Calculated properties

[vdW-DF2] CH8N4O4Te (space group P-1): hole mass (harmonic mean over directions) = 2.775 m_e
[r2SCAN meta-GGA] ScZnIn (space group P6_3/mmc): states at the Fermi level = 0.55 per eV per atom
[r2SCAN+U] FeIn(AsO4)2 (space group I-4m2): mean phonon frequency (Fe) = 188 cm-1, mean phonon frequency (In) = 170 cm-1, mean phonon frequency (As) = 331 cm-1, mean phonon frequency (O) = 459 cm-1
[HSE06 hybrid DFT] ZnIn2SnO6 (space group R3): calculated least direct gap = 3.05 eV
[r2SCAN meta-GGA] ordered Sc3Se0.5S1.5 (space group P2_1/m): states at the Fermi level = 0.47 per eV per atom
[r2SCAN with spin–orbit coupling] Al2Ge2O7 (space group P2_1/c), electron carriers: Seebeck coefficient at 600 K (doping 1e+18 per cm³) = -465 μV/K, Seebeck coefficient at 600 K (doping 1e+19 per cm³) = -270 μV/K, Seebeck coefficient at 600 K (doping 1e+20 per cm³) = -104 μV/K
[r2SCAN+U+rVV10] copper peroxide (CuO2) (space group Pnnm), (010) facet: surface ionization energy = 5.91 eV
[r2SCAN+rVV10] P63/mmc Cd(0001) on R3m GeTe(11-20): shortest distance across = 2.94 Å, interface dipole = -0.429 eV
[r2SCAN+U] K2UWO6 (space group I4/mmm): mean Bader basin volume (K) = 16.9 Å³, mean Bader basin volume (U) = 15.3 Å³, mean Bader basin volume (W) = 9.7 Å³, mean Bader basin volume (O) = 13.9 Å³
[r2SCAN+rVV10] orthorhombic ScAlN2(010) [wurtzite (10-10)]/tetragonal SnO2(100): work of separation = 3.27 J/m², shortest distance across = 2.18 Å, interface dipole = -3.08 eV
[r2SCAN meta-GGA] Sc2HfN2 (space group Immm) (remark: without LO-TO splitting): highest zone-center phonon = 544 cm-1
[r2SCAN+U shifted to the HSE06 gap] ramsdellite MnO2 (space group Pnma): onset of direct absorption at 1 per μm = 3.08 eV, calculated onset above band gap = 0.04 eV, onset of direct absorption at 10 per μm = 3.65 eV, direct absorption at 589 nm = 0.00 per μm, efficiency of an ideal solar cell 0.5 μm thick by direct absorption = 3.6 %
[HSE06 hybrid DFT] NaPb2SbBr8 (space group P2/m): calculated band gap = 2.68 eV
[r2SCAN with HSE06 band edges] HP3-silicon disulfide, Ti dopant on a Si site: unpaired electrons (charge +1) = 1, unpaired electrons (charge 0) = 0.00, unpaired electrons (charge -1) = 1
[r2SCAN+rVV10] ordered Sr2.5Ca0.5As2 (space group Immm): bulk over shear modulus = 2.17, longitudinal sound speed = 3.96 km/s, transverse sound speed = 2.12 km/s, mean sound speed = 2.37 km/s, Debye temperature = 216 K, minimum lattice thermal conductivity = 0.43 W/(m K)
[PBEsol+DMFT] Pt6PdNi (space group P4/mmm), neutral Pt vacancy (next to 4 Ni and 8 Pt), cell size N_atoms = 32: largest lasting moment of a d shell in the paramagnet = 0.548 μB, largest instantaneous moment of a d shell = 1.064 μB
[r2SCAN meta-GGA] Y4RuCu2In (space group R-3m): states at the Fermi level = 0.49 per eV per atom
[GW (G0W0 from r2SCAN)] β-hafnium nitride chloride: calculated least direct gap = 3.86 eV, quasiparticle weight at valence top = 0.79, quasiparticle weight at conduction bottom = 0.82, calculated band gap with spin-orbit coupling = 3.55 eV, calculated least direct gap with spin-orbit coupling = 3.84 eV [experiment: smallest direct gap = 4.0 eV (powder, optical spectroscopy), band gap = 3.5 eV (β, indirect, approximate)]
[r2SCAN meta-GGA] Ba2Rh5Si4 (space group Fmmm): colour CIELAB (L*) = 74, colour CIELAB (a*) = -1, colour CIELAB (b*) = 11, colour CIELAB (C*) = 11
[SevenNet-l3i5 (machine-learned potential)] Cu3AuAg6 (space group C2): volume = 16.3 Å³/atom
[HSE06 hybrid DFT] InSbS (space group C2/m), F dopant on a S site (remark: further charges may be stable): transition level above valence band (+1/-1) = 0.98 eV, transition level below conduction band (+1/-1) = 0.43 eV
[r2SCAN+rVV10] cubic GaSb(100)/orthorhombic In4Te3(010): work of separation = 0.538 J/m², shortest distance across = 2.60 Å, interface dipole = -0.222 eV
[r2SCAN meta-GGA] Ti2Mo6Al (space group C2/m): elastic constant (C44) = 73.3 GPa, elastic constant (C55) = 80.4 GPa, elastic constant (C66) = 71.8 GPa, elastic constant (C15) = -9.8 GPa, elastic constant (C25) = -3.5 GPa, elastic constant (C35) = 7.1 GPa
[SevenNet-0 (machine-learned potential)] Na2AgCuTe2 (space group P-6m2): volume = 26.5 Å³/atom